Computed values

Formula  Symmetry  Case  Theory  Result  lab value
Y₄CoAu₃  P4/mmm  -  DFT (r2SCAN)  σ_abs/V for a small spherical nanoparticle in water at λ = 400–700 nm 24 μm²/μm³; σ_abs/V for a small spherical nanoparticle in water at λ = 700–1350 nm 8.4 μm²/μm³  -
HfGeSe4  I41/a  +2.4% uniaxial strain along [100], other dimensions held  SevenNet-0 (machine-learned potential)  lowest optical phonon frequency at Γ (imaginary shown as negative) 56.37 1/cm  -
OsTc₇N₄  P-3m1  -  DFT (r2SCAN)  K_0 372 GPa  -
SrO₂ (strontium peroxide)  Pnma  (010)-oriented surface, SrO₂-terminated, with SrO₂ beneath, from the bulk band edges  DFT (r2SCAN)  E_vac − E_CBM 1.21 eV  -
C₁₀H₁₁BrO  P2₁  -  r2SCAN+rVV10  K_0 11 GPa  -
Ag₆CrSiO₈  I4₁/amd  electron carriers  HSE06 with spin–orbit coupling  thermoelectric power (TEP) at room temperature with doping of 1e+18 per cubic centimetre -423 μV/K; thermoelectric power (TEP) at room temperature with doping of 1e+19 per cubic centimetre -230 μV/K; thermoelectric power (TEP) at room temperature with doping of 1e+20 per cubic centimetre -76 μV/K  -
Lu₂Si₂O₇ (lutetium pyrosilicate)  C2/m  -  hybrid DFT (HSE06)  V/N 12.6 Å³ per atom  volume 12.51 Å³/atom (293 K, diffraction)
GaAl₂BSb₄  R3m  -  r2SCAN+SOC  formation energy from the elements 0.02 eV/atom  -